{"formula": "Heusler HoAg2In", "xc": "PBEsol, harmonic, at constant volume", "harmonic Cv(298 K) from PBEsol [J/(mol K)]": 97.6}
{"formula": "orthorhombic zinc diphosphide (ZnP2)", "sg": "Pna21", "xc": "PBEsol, quasi-harmonic to first order, at constant pressure, with the electrons' part, if any", "PBEsol specific heat at constant pressure at 300 K [J/(mol K)]": 64.5, "measured": "ZnP2 (phase not stated): heat capacity 73.2 J/(mol K) (298 K)"}
{"formula": "3R-calcium disilicide (CaSi2)", "sg": "R-3m", "xc": "GGA-PBEsol", "lowest zone-center optical phonon frequency (negative if imaginary) [cm-1]": 169.9, "linear CTE α_avg (300 K) [×10⁻⁶ K⁻¹]": 9.127, "CTE perpendicular to c at 300 K [×10⁻⁶ K⁻¹]": 7.033, "CTE ∥ c at 300 K [×10⁻⁶ K⁻¹]": 13.31, "average Grüneisen parameter at 300 K": 1.065, "heat capacity at constant pressure (300 K) [J/(mol K)]": 67.05}
{"formula": "tetragonal Li4UO5", "sg": "I4/m", "xc": "PBEsol, harmonic", "ratio of upper to lower edge frequency of the lowest phonon band gap (PBEsol, 1 if no gap)": 1.04, "ZPE (PBEsol) [meV per atom]": 61.8, "PBEsol vibrational entropy S_vib at 298 K [J/(mol K)]": 194, "harmonic Cv(298 K) from PBEsol [J/(mol K)]": 198}
{"formula": "hexagonal AcC6", "sg": "P6/mmm", "xc": "PBEsol, quasi-harmonic to first order, at constant pressure, with the electrons' part, if any", "PBEsol specific heat at constant pressure at 300 K [J/(mol K)]": 84.7}
{"formula": "tetragonal LiPd2H2", "sg": "I4/mmm", "case": "element: H", "xc": "a learned potential, harmonic, on a structure that the potential relaxed and DFT didn't", "upper-to-lower edge frequency ratio of the lowest phonon band gap (machine-learning potential, 1 if no gap)": 1.32, "zero-point energy from a machine-learned potential [meV per atom]": 73.1, "S_vib (298 K, MLIP) [J/(mol K)]": 106.5, "average vibrational frequency of H from a machine-learning potential [cm-1]": 688, "one-dimensional root-mean-square displacement of hydrogen at 298 K (MLIP) [angstrom]": 0.175}
{"formula": "hexagonal AuGaO2", "sg": "P63/mmc", "xc": "GGA-PBEsol", "entropy (298.15 K) [J/(mol K)]": 93.52}
{"formula": "Heusler HfPd2Al", "case": "under 4 GPa", "xc": "GGA-PBEsol", "lowest zone-center optical phonon frequency (negative if imaginary) [cm-1]": 88.89, "linear CTE α_avg (300 K) [×10⁻⁶ K⁻¹]": 10.05, "average Grüneisen parameter at 300 K": 2.260, "heat capacity at constant pressure (300 K) [J/(mol K)]": 98.56, "entropy (298.15 K) [J/(mol K)]": 159.76, "measured": "HfPd2Al (cubic Heusler, Fm-3m) at ambient pressure: linear thermal expansion coefficient 14 10⁻⁶/K (293 to 723 K, high-temperature powder x-ray diffraction)"}
{"formula": "tetragonal Na2Li7As3", "sg": "I4/mmm", "xc": "r2SCAN, harmonic", "high-to-low edge ratio of the lowest-lying vibrational band gap at the r2SCAN level (1 if no gap opens)": 1, "zero-point energy (ZPE) calculated with r2SCAN [meV per atom]": 43.9, "S_vib(298 K, r2SCAN) [J/(mol K)]": 324}
{"formula": "tetragonal MgZn12", "sg": "I4/mmm", "xc": "PBEsol, quasi-harmonic to first order, at constant pressure, with the electrons' part, if any", "PBEsol specific heat at constant pressure at 300 K [J/(mol K)]": 335}
{"formula": "rhombohedral Rb5AgSb2", "sg": "R-3m", "xc": "a learned potential, quasi-harmonic to first order, at constant pressure, on a structure that the potential relaxed and DFT didn't", "Cp at 300 K (MLIP) [J/(mol K)]": 211.2}
{"formula": "SrMo2N2", "sg": "R-3m", "case": "element: Mo", "xc": "a learned potential, harmonic, at constant volume, on a structure that the potential relaxed and DFT didn't", "constant-volume heat capacity CV at 298 K (MLIP, harmonic approximation) [J/(mol K)]": 103.0}
{"formula": "hexagonal Ca3Au3PbAs2", "sg": "P-62m", "xc": "PBEsol, quasi-harmonic to first order, at constant pressure", "PBEsol specific heat at constant pressure at 300 K [J/(mol K)]": 225.9}
{"formula": "hexagonal ScAuAl", "sg": "P-62c", "xc": "PBEsol, quasi-harmonic to first order, at constant pressure, with the electrons' part, if any", "PBEsol specific heat at constant pressure at 300 K [J/(mol K)]": 71.7}
{"formula": "Ti2WAl", "sg": "Fm-3m", "xc": "a learned potential, harmonic, on a structure that the potential relaxed and DFT didn't", "upper-to-lower edge frequency ratio of the lowest phonon band gap (machine-learning potential, 1 if no gap)": 1.07, "zero-point energy from a machine-learned potential [meV per atom]": 40.4, "S_vib (298 K, MLIP) [J/(mol K)]": 109.6}
{"formula": "rock-salt KCl", "sg": "Fm-3m", "xc": "GGA-PBE", "linear CTE α_avg (300 K) [×10⁻⁶ K⁻¹]": 40.62, "average Grüneisen parameter at 300 K": 1.615, "heat capacity at constant pressure (300 K) [J/(mol K)]": 51.58, "entropy (298.15 K) [J/(mol K)]": 85.50, "measured": "linear thermal expansion coefficient 36 10⁻⁶/K (sylvite), Grüneisen parameter 1.45 (283 K), heat capacity 51.3 J/(mol K) (298.15 K, evaluated compilation), standard entropy 82.59 J/(mol K) (sylvite, 298 K)"}
{"formula": "Mg8Sn3Si", "sg": "Pm-3m", "xc": "PET-OMAD-S (machine-learned potential)", "linear CTE α_avg (300 K) [×10⁻⁶ K⁻¹]": 15.55, "average Grüneisen parameter at 300 K": 1.237, "heat capacity at constant pressure (300 K) [J/(mol K)]": 285.7, "entropy (298.15 K) [J/(mol K)]": 398.3}
{"formula": "cubic Li2PtSb", "sg": "F-43m", "case": "element: Sb", "xc": "PBEsol, harmonic", "ratio of upper to lower edge frequency of the lowest phonon band gap (PBEsol, 1 if no gap)": 1.24, "ZPE (PBEsol) [meV per atom]": 39.7, "PBEsol vibrational entropy S_vib at 298 K [J/(mol K)]": 126.4, "mean vibration frequency ⟨ω⟩ of antimony atoms with the PBEsol functional [cm-1]": 129, "PBEsol ⟨F⟩ of Sb [N/m]": 145, "Sb RMS thermal displacement per Cartesian direction at 0 K from PBEsol [angstrom]": 0.037}
{"formula": "perovskite potassium magnesium fluoride (KMgF3)", "sg": "Pm-3m", "xc": "GGA-PBEsol", "lowest zone-center optical phonon frequency (negative if imaginary) [cm-1]": 143.7, "linear CTE α_avg (300 K) [×10⁻⁶ K⁻¹]": 18.53, "average Grüneisen parameter at 300 K": 1.434, "heat capacity at constant pressure (300 K) [J/(mol K)]": 110.65, "entropy (298.15 K) [J/(mol K)]": 124.45, "measured": "Grüneisen parameter 1.6"}
{"formula": "orthorhombic CoPtO4", "sg": "Fdd2", "case": "double counting: following, kelvin: 600", "xc": "PBEsol+DMFT at 600 K", "spectral weight on magnetic ions normalised to the total at the poorer edge of the DMFT energy gap, assigned 0 if there is no gap or a broad band sets it [%]": 0.0, "electronic heat capacity coefficient by DMFT [mJ/(mol K²)]": 12.6}
{"formula": "RbVF3", "sg": "Pm-3m", "case": "element: V", "xc": "a learned potential, harmonic, at constant volume, on a structure that the potential relaxed and DFT didn't", "constant-volume heat capacity CV at 298 K (MLIP, harmonic approximation) [J/(mol K)]": 110.0}
{"formula": "monoclinic Li2ZrBr4Cl2", "sg": "Cc", "xc": "r2SCAN, harmonic, at constant volume", "harmonic heat capacity CV at 298 K (r2SCAN) [J/(mol K)]": 213.3}
{"formula": "MgAl3", "sg": "Pm-3m", "xc": "PBEsol, quasi-harmonic to first order, at constant pressure", "PBEsol specific heat at constant pressure at 300 K [J/(mol K)]": 96.0}
{"formula": "CsBaSb", "sg": "P63/mmc", "case": "element: Ba", "xc": "r2SCAN+rVV10, harmonic, at constant volume", "harmonic heat capacity CV at 298 K (r2SCAN) [J/(mol K)]": 74.1}
{"formula": "rhombohedral CdZnSe2", "sg": "R3m", "xc": "PET-OMAD-S (machine-learned potential)", "lowest zone-center optical phonon frequency (negative if imaginary) [cm-1]": 42.45, "linear CTE α_avg (300 K) [×10⁻⁶ K⁻¹]": 6.153, "average Grüneisen parameter at 300 K": 0.645, "heat capacity at constant pressure (300 K) [J/(mol K)]": 95.96, "entropy (298.15 K) [J/(mol K)]": 158.36}
{"formula": "cubic Laves phase HfMo2", "xc": "GGA-PBEsol", "lowest zone-center optical phonon frequency (negative if imaginary) [cm-1]": 140.1, "linear CTE α_avg (300 K) [×10⁻⁶ K⁻¹]": 5.098, "average Grüneisen parameter at 300 K": 1.433, "heat capacity at constant pressure (300 K) [J/(mol K)]": 72.18, "entropy (298.15 K) [J/(mol K)]": 99.42}
{"formula": "Ti2AlC MAX phase", "sg": "P63/mmc", "xc": "a learned potential, harmonic, on a structure that the potential relaxed and DFT didn't", "upper-to-lower edge frequency ratio of the lowest phonon band gap (machine-learning potential, 1 if no gap)": 1.02, "zero-point energy from a machine-learned potential [meV per atom]": 65.8, "S_vib (298 K, MLIP) [J/(mol K)]": 71.6}
{"formula": "sphalerite zinc selenide (ZnSe)", "case": "under 2 GPa", "xc": "GGA-PBE", "linear CTE α_avg (300 K) [×10⁻⁶ K⁻¹]": 6.662, "average Grüneisen parameter at 300 K": 0.766, "heat capacity at constant pressure (300 K) [J/(mol K)]": 47.54, "entropy (298.15 K) [J/(mol K)]": 73.12, "measured": "ZnSe (F-43m) at ambient pressure: linear thermal expansion coefficient 7.8 10⁻⁶/K (300 K, handbook value), heat capacity 49 J/(mol K) (polycrystal, CVD), standard entropy 16.8 cal/(mol K) (298 K); ZnSe (zincblende, F-43m) at ambient pressure: Grüneisen parameter 0 (low-temperature limit, from thermal expansion)"}
{"formula": "tetragonal KOH·2H2O", "sg": "P4mm", "xc": "r2SCAN+rVV10, quasi-harmonic to first order, at constant pressure", "heat capacity at constant pressure at 300 K (r2SCAN) [J/(mol K)]": 121.5}
{"formula": "hcp technetium (Tc)", "xc": "GGA-PBEsol", "entropy (298.15 K) [J/(mol K)]": 32.53}
{"formula": "tetragonal ScPd2Si2", "sg": "I4/mmm", "case": "element: Sc", "xc": "a learned potential, harmonic, on a structure that the potential relaxed and DFT didn't", "upper-to-lower edge frequency ratio of the lowest phonon band gap (machine-learning potential, 1 if no gap)": 1.3, "zero-point energy from a machine-learned potential [meV per atom]": 39.6, "S_vib (298 K, MLIP) [J/(mol K)]": 146.0, "average vibrational frequency of Sc from a machine-learning potential [cm-1]": 155, "one-dimensional root-mean-square displacement of scandium at 298 K (MLIP) [angstrom]": 0.091}
{"formula": "D03 LaMg3", "xc": "GGA-PBEsol", "lowest zone-center optical phonon frequency (negative if imaginary) [cm-1]": 167.2, "linear CTE α_avg (300 K) [×10⁻⁶ K⁻¹]": 17.71, "average Grüneisen parameter at 300 K": 1.357, "heat capacity at constant pressure (300 K) [J/(mol K)]": 98.00, "entropy (298.15 K) [J/(mol K)]": 139.88}